Compound & Space group & System & experiment & Theory & Remark & Result \\
\hline
TaIr$_2$Pd & P4/mmm & - & - & DFT-r2SCAN & - & stiffness matrix element C$_{11}$ 463 GPa; stiffness matrix element C$_{12}$ 215 GPa; stiffness matrix element C$_{13}$ 234 GPa; stiffness matrix element C$_{33}$ 466 GPa; stiffness matrix element C$_{44}$ 194 GPa; stiffness matrix element C$_{66}$ 188 GPa \\
CsRb$_2$Na$_2$SiP$_3$(001) surface & Cmce & - & - & DFT-r2SCAN & - & surface energy per unit area 0.11 J/m2 \\
ZrTi$_2$Ta & P4/mmm & - & - & DFT-r2SCAN & - & Zr 4d electron count per atom (filled states) 3.2; normalized first moment of the occupied Zr 4d projected density of states about E$_F$ -1.34 eV; Ti 3d electron count per atom (filled states) 2.9; normalized first moment of the occupied Ti 3d projected density of states about E$_F$ -1.17 eV; Ta 5d electron count per atom (filled states) 4.2; normalized first moment of the occupied Ta 5d projected density of states about E$_F$ -1.53 eV \\
amorphous Al2SiO5 & - & Cr on Si's site, mean over sites & - & DFT-HSE06 & this method missed its lab check; a learned potential made the glass; HSE06 spreads holes too much in silica; often inside a band & vertical (Franck–Condon) 0 → +1 transition level above the VBM -0.42 eV; vertical trap depth below the conduction band edge for q = 0 → +1 6.16 eV; vertical (Franck–Condon) -1 → -2 transition level above the VBM 6.54 eV; vertical trap depth below the conduction band edge for q = -1 → -2 -0.77 eV \\
SrAl$_2$Sb$_2$O$_7$(11$\bar{2}$0) surface & R32 & - & - & DFT-r2SCAN & - & surface energy per unit area 0.83 J/m2 \\
BaInIO$_6$ & P312 & - & - & DFT-r2SCAN & - & electric field gradient V$_{zz}$ at Ba -10.2 ×10²¹ V/m²; Ba-site field-gradient asymmetry parameter 0.00; magnitude of C$_Q$(Ba) 58.3 MHz; frequency of the uppermost Ba NQR line 29.1 MHz; electric field gradient V$_{zz}$ at In 7.55 ×10²¹ V/m²; In-site field-gradient asymmetry parameter 0.00 \\
V$_2$MoB$_2$ & P4/mbm & - & - & DFT-r2SCAN & - & ρλ figure of merit along the worst transport axis 17.2 ×10⁻¹⁶ Ω m² \\
C26H26Cu2N8O8 & P-1 & - & - & DFT-HSE06 & - & calculated energy band gap of an isolated layer 3.96 eV \\
sinoite (Si$_2$N$_2$O) & - & carbon–vacancy complex (C$_{\mathrm{N}}$–V$_{\mathrm{N}}$) & - & DFT-HSE06 & C_N–v_N can rearrange into a lower defect & trap level E$_t$ − E$_v$ (3+/2+) 0.39 eV; trap depth E$_c$ − E$_t$ (3+/2+) 6.22 eV; trap level E$_t$ − E$_v$ (1−/2−) 4.46 eV; trap depth E$_c$ − E$_t$ (1−/2−) 2.14 eV \\
Sr$_2$Ir$_5$Si$_4$ & Fmmm & - & - & DFT-r2SCAN & - & imaginary part of the interband dielectric function at 0.5 eV 45; imaginary part of the interband dielectric function at 0.75 eV 27; imaginary part of the interband dielectric function at 1 eV 20; imaginary part of the interband dielectric function at 1.25 eV 18; imaginary part of the interband dielectric function at 1.5 eV 16; imaginary part of the interband dielectric function at 2 eV 12 \\
Cu2MgHfO4 & P2/m & - & - & DFT-HSE06 & - & calculated E$_g$ (direct) 3.40 eV; calculated band gap with SOC 3.39 eV \\
BaGeOF$_4$ & Pbcm & fluorine-on-oxygen antisite defect & - & DFT-HSE06 & - & trap level E$_t$ − E$_v$ (1+/1−) 4.44 eV; trap depth E$_c$ − E$_t$ (1+/1−) 1.84 eV \\
MgCo5 & P-62m & - & - & PET-OMat-S (machine-learned potential) & - & cell volume per atom 11.8 Å³/atom \\
BaGaAsO & P6$_3$mc & for T = 600 K & - & DFT-r2SCAN & - & lattice thermal conductivity (k$_L$) 3.0 W/(m·K); lattice thermal conductivity κ$_l$ in the absence of isotopic disorder 3.0 W/(m·K); lattice thermal conductivity of a polycrystal with 100 nm grains 2.3 W/(m·K); lattice thermal diffusivity 1.7 mm²/s; volumetric heat capacity at constant volume 1.75 MJ/(m³ K); heat-capacity-weighted mean anharmonic linewidth relative to frequency (%) 2.8 \\
Na$_2$YbMoO$_4$(PO$_4$) & Ibca & - & - & DFT-r2SCAN & - & conduction-band density-of-states effective mass 27 m_0; conduction-band effective DOS at 300 K 3.5e+21 per cm³; splitting between the lowest CB and the next like-spin CB 0.00 eV; energy separation to the opposite-spin conduction band minimum 3.14 eV; m$_h$* 40 m_0; valence-band density-of-states effective mass 15 m_0 \\
In$_2$GaAlS$_6$ & C2/c & - & - & r2SCAN shifted to the HSE06 gap & - & refractive index n (λ → ∞) 2.40; high-frequency dielectric constant 5.74; 589 nm refractive index 2.55; optical birefringence (λ → ∞) 0.025; birefringence Δn at 589 nm 0.055; direct absorption onset at α = 1 μm⁻¹ 2.69 eV \\
1L-PdS$_2$/1L-BiOBr & - & - & - & r2SCAN+rVV10 with HSE06 band edges & - & CBM of PdS$_2$ relative to BiOBr 0.874 eV \\
Cs4CuAgAs2 & C2/m, no. 12 & - & - & r2SCAN+rVV10 & - & calculated E$_g$ (direct) 1.26 eV \\
CsFePuSe$_3$ & Cmcm & - & - & DFT-HSE06 & - & calculated bandgap 0.67 eV \\
BaMg$_2$Sn$_2$ & P4/nmm & p-type conduction & - & r2SCAN with spin–orbit coupling & The undoped crystal's own electrons and holes change the coefficient by 10 μV/K or more up to 10²¹ per cm³ at 300 K, up to 10²¹ at 600 K and up to 10²¹ at 900 K, and the second set's often at heavier doping and lower temperature too. Those values, of which some even have their sign reversed, hang on the overlap, and on giving electrons and holes the same relaxation time. r2SCAN can close a real gap. HSE06 gives these bands no gap & thermopower at 300 K for a doping level of 1e+18 cm⁻³ 3 μV K⁻¹; thermopower at 300 K for a doping level of 1e+19 cm⁻³ 3 μV K⁻¹; thermopower at 300 K for a doping level of 1e+21 cm⁻³ -13 μV K⁻¹ \\
Cmcm Pd3S(001) on C2/c LaNbO4(110) & - & - & - & r2SCAN+rVV10 with HSE06 band edges & this method failed a lab check: a barrier's change between two metals on one substrate & n-type barrier height 2.20 eV; p-type barrier height 3.06 eV \\
Rb2InNpO6 & Fm-3m & - & - & r2SCAN shifted to the HSE06 gap & - & refractive index n (λ → ∞) 2.12; high-frequency dielectric constant 4.48; 589 nm refractive index 2.21; V-number 15; direct absorption onset at α = 1 μm⁻¹ 3.68 eV; calculated E$_{onset}$ − E$_g$ 0.89 eV \\
Ta5V & Cmcm & - & - & DFT-r2SCAN & - & ρλ figure of merit along the worst transport axis 42.2 ×10⁻¹⁶ Ω m² \\
amorphous Si$_{28.2}$Al$_{8.1}$La$_{2.3}$O$_{39.9}$N$_{21.5}$ & - & - & - & DFT-r2SCAN & a learned potential made the glass & formation energy per atom -2.274 eV per atom \\
RuGa$_2$ & Fddd & pressure: 6 GPa & RuGa2 (Fddd): hole mobility = 129 cm²/(V s) (polycrystal, 95% dense, 1.1e+18 carriers per cm³, 300 K, Hall mobility, Hall effect) & PBEsol on HSE06 bands with spin–orbit coupling & - & orientation-averaged electron mobility at 300 K 15.71 cm2/V·s; one-third of the trace of the hole mobility tensor at 300 K 736.3 cm2/V·s \\
MgHfN$_2$ & I4$_1$/amd & - & - & DFT-r2SCAN & - & bulk modulus K 206 GPa \\
Sr$_2$ZrVO$_6$ & P$\bar{1}$ & - & - & r2SCAN+U & - & average spin moment per V atom including induced moments 1 μB \\
Al$_4$N$_3$P & I$\bar{4}$2m & - & - & MACE-MPA-0 (machine-learned potential) & - & lowest optical phonon frequency at Γ (imaginary shown as negative) 213.3 cm-1 \\
Sn$_4$O(PO$_4$)$_2$ & P2$_1$/c & - & - & DFT-r2SCAN & - & first-neighbor distance r(P–O) 1.52 angstrom; first-neighbor distance r(Sn–O) 2.08 angstrom \\
Co$_3$CuAl$_4$ & P4/mmm & - & - & DFT (LDA) & - & N(E) within ~0.2 eV of E$_F$ 0.389 states/eV per atom \\
Y$_4$As$_3$S & I4/mmm & - & - & G0W0 from r2SCAN & - & τ$_e$ at 2 eV (G₀W₀) 7.0 fs; electron λ$_{inel}$ (2 eV, G₀W₀) 4.9 nm; electron λ$_{inel}$ (5 eV, G₀W₀) 1.1 nm; hot-hole lifetime at 2 eV (G0W0) 16.7 fs; hole IMFP at 2 eV (G0W0) 7.4 nm \\
fluorite CaF$_2$(111)/rhombohedral RbHoS$_2$(0001) interface & - & - & - & r2SCAN+rVV10 & - & work of separation W$_{sep}$ 0.214 J/m2; shortest interfacial contact distance 3.07 angstrom; interface dipole Δ 0.644 eV \\